DFT results

B19 TiPt [Pmma] was studied in SCAN, where its spin moment of Ti equals 0.31 μB.
K2Pb2Te2S [C2/m] was studied in r2SCAN shifted to the HSE06 gap with spin–orbit coupling, where its refractive index at 589 nm (nearly perpendicular to the ab plane) equals 2.72, its refractive index at 589 nm (along b) equals 2.85 and its refractive index at 589 nm (at 5° from a) equals 3.13.
Within r²SCAN, La2CuZn3 [Pmm2] is found to have a bulk modulus of 59 GPa.
Within r2SCAN+rVV10, La7HgBr12 [R-3] is found to have a net magnetic moment of 0.00 μB/atom.
Within r2SCAN with spin–orbit coupling, C7H7NO3S [P-1] is found to have a valence spin splitting of 0.00 meV, a valence spin splitting coefficient α of 0.00 eV Å, a conduction spin splitting of 0.00 meV and a conduction spin splitting coefficient α of 0.00 eV Å.
Within PBEsol, Pb5C4Ge [Cm] is found to have a lowest optical phonon at the zone centre (negative if imaginary) of 38.94 cm⁻¹.
HfS2/SnSe bilayer was studied in r2SCAN+rVV10 with HSE06 band edges (remark: unreliable, as it has next to no gap; this method failed a lab check: barrier for holes), where its hole barrier from the lower sheet into the upper equals 1.663 eV.
Within r²SCAN, the Zr 3d level in Gd4Zr3O12 [P-1] (reference: zirconium, in space group 194) is found to have a binding energy from the valence band top of 179.37 eV, a binding energy shift of 0.57 eV, an initial state part of the shift of -1.53 eV and a screening part of the shift of 2.10 eV.
Within r²SCAN, V2MoCu [Fm-3m] is found to have a density of 8.055 g/cm³, a mean distance to the nearest neighbour of 2.596 Å, a lattice constant a of 5.996 Å and a mean distance from the Cu site to its 8 nearest neighbours of 2.596 Å.
Within r²SCAN, LaTiOsO6 [P312] is found to have a hole mass (in the ab plane) of 13 m_e and a hole mass (along c) of 23 m_e.
a (210)-oriented InAl3As4 surface [P-43m] (terminated by half a plane of InAl over As, from the bulk band edges) was studied in HSE06, where its surface ionization energy equals 5.67 eV.
Within r²SCAN, ZrTiNi2Sn2 [Pm] is found to have a calculated least direct gap with spin-orbit coupling of 0.56 eV.
Within r²SCAN, a (301)-oriented Nb2Co surface [I4/mcm] (no spin) is found to have a work function of 3.91 eV.
Within r2SCAN+rVV10, C20H18O2 [P-1] is found to have an electron mass (along b) of 19 m_e.
Within r²SCAN, Y2Zn12Al5 [R-3m] is found to have a shear modulus of 37.1 GPa, a Young's modulus of 97.7 GPa, a Poisson ratio of 0.32, a density of 5.96 g/cm³, a hydrostatic bulk modulus of 89.5 GPa and a universal anisotropy index of 0.03.
Within r2SCAN+U+rVV10, CsLaNiBr6 [P312] is found to have an electron density of states mass of 13 m_e, an effective density of conduction states at 300 K of 1.2e+21 per cm³, a distance to the next conduction band of its spin of 0.00 eV, a distance to the conduction bottom of the other spin of 1.30 eV, a hole mass of 7.4 m_e and a hole density of states mass of 7.8 m_e.
CeAu6Si2 [P4/mmm] was studied in SevenNet-l3i5 (machine-learned potential) (remark: without LO-TO splitting), where its highest zone-center phonon frequency equals 406 cm-1.
Ni4Rh4Zn [I4/mmm] was studied in r2SCAN with spin–orbit coupling, where its magnetic anisotropy constant equals 2.61 MJ/m³, its magnetic anisotropy energy equals 0.23 meV per magnetic atom, its magnetic anisotropy field equals 9.1 T, its magnetic hardness parameter equals 2.51, its bound on the energy product equals 104 kJ/m³ and its spin magnetisation equals 0.72 T.
Within r²SCAN, Y2CuO4 [Cmce] is found to have a net magnetic moment of 0.00 μB/atom.
Within r²SCAN, LiZr3O6 [Cm] is found to have a formation energy of -3.37 eV/atom.
Ga8TeSe7 [P3m1] (-0.75% uniaxial strain along [11-20]) was studied in HSE06+D3(BJ), where its calculated band gap equals 1.43 eV.
Within r²SCAN, D022 NbPd3 [I4/mmm] is found to have a highest phonon frequency of 223 cm-1, a mean phonon frequency of 150 cm-1, a Debye temperature of the mean phonon frequency of 287 K, a widest phonon gap of 0 cm-1, a zero point energy of 27.8 meV/atom and an isochoric specific heat at 298 K of 0.231 J/(g K).
Neutral antisite Ca on the Y sublattice in CaYPd6 [P-6m2] (48-atom cell, from the pure elements) was studied in HSE06 (remark: doubtful: it includes the strain energy of another functional's geometry), where its formation energy equals 1.67 eV.
Within r²SCAN, CaPdGa [P-62m] is found to have a mean Bader charge (Ca) of 1.35 e, a mean Bader charge (Pd) of -1.23 e and a mean Bader charge (Ga) of -0.12 e.
Within r²SCAN, Ti5In6 [Immm] is found to have a nearest neighbours (Ti–In) of 2.80 Å and a nearest neighbours (In–In) of 2.94 Å.
Cs2PuI4Br2 [C2/m] was studied in r2SCAN+U, where its electrons per atom (filled shells, Cs 5p) equals 6.0, its band centre from the valence band top (filled shells, Cs 5p) equals -7.30 eV, its electrons per atom (filled shells, Pu 6d) equals 2.4, its electrons per atom (filled shells, Pu 5f) equals 5.0, its band centre from the valence band top (filled shells, Pu 5f) equals -1.94 eV and its electrons per atom (filled shells, I 5p) equals 5.3.
Within PBEsol, Mg3BN3 [P4/mmm] (started as Pmmm) is found to have a formation energy of -0.87 eV/atom.
Within r²SCAN, Ca2Ir2GaAl3 [Cm] is found to have a states at the Fermi level of 0.44 per eV per atom.
LaCo2Cu [R-3m] was studied in r²SCAN, where its colour CIELAB (L*) equals 81, its colour CIELAB (a*) equals -2, its colour CIELAB (b*) equals 4 and its colour CIELAB (C*) equals 5.
ZnAlON [Pmc21] was studied in r²SCAN, where its thermal expansion at 300 K (a) equals 3.3 ppm/K, its thermal expansion at 300 K (b) equals 7.9 ppm/K and its thermal expansion at 300 K (c) equals 3.9 ppm/K.
gray As [R-3m] was studied in RPBE (remark: it relaxed far from the starting structure; from a calculation that gave no moduli), where its elastic constant C11 equals 69.0 GPa, its elastic constant C12 equals 12.2 GPa, its elastic constant C13 equals 0.2 GPa, its elastic constant C33 equals 0.4 GPa, its elastic constant C44 equals 0.2 GPa and its elastic constant C66 equals 28.4 GPa. Measurements on it find a C11 of 130 GPa (trigonal, single crystal, 298 K), a C12 of 30.3 GPa (trigonal, single crystal, 298 K), a C13 of 62.3 GPa (295 K, quoted from Pace et al.), a C33 of 58.7 GPa (single crystal, ultrasonic pulse echo), a C44 of 22.5 GPa (single crystal, ultrasonic pulse echo) and a C66 of 50 GPa (single crystal, ultrasonic pulse echo).
Within HSE06, AmBi [R-3m] is found to have a calculated band gap of 0.00 eV.